* rock-salt CaO (Fm-3m): r2SCAN, harmonic min ω_opt(Γ) (r2SCAN, < 0 if imaginary) 284 cm⁻¹, r2SCAN wavenumber of the highest optical mode at Γ excluding the non-analytical term 284 cm⁻¹, softest cell-doubling zone-boundary phonon in r2SCAN (imaginary frequencies given as negative) 183 cm⁻¹, r²SCAN minimum phonon frequency (negative if imaginary, otherwise set to 0) 0 cm⁻¹, phonon cutoff frequency from r2SCAN 566 cm⁻¹, average phonon frequency ⟨ω⟩ calculated with r2SCAN 295 cm⁻¹; vs observed: highest zone-centre phonon = 295 cm⁻¹ (infrared dielectric response)
* Ir1 Rh3 Sc4 (Im3̄m): r2SCAN, harmonic min ω_opt(Γ) (r2SCAN, < 0 if imaginary) 121 cm⁻¹, r2SCAN wavenumber of the highest optical mode at Γ excluding the non-analytical term 273 cm⁻¹, softest cell-doubling zone-boundary phonon in r2SCAN (imaginary frequencies given as negative) 84 cm⁻¹, r²SCAN minimum phonon frequency (negative if imaginary, otherwise set to 0) 0 cm⁻¹, phonon cutoff frequency from r2SCAN 345 cm⁻¹, average phonon frequency ⟨ω⟩ calculated with r2SCAN 179 cm⁻¹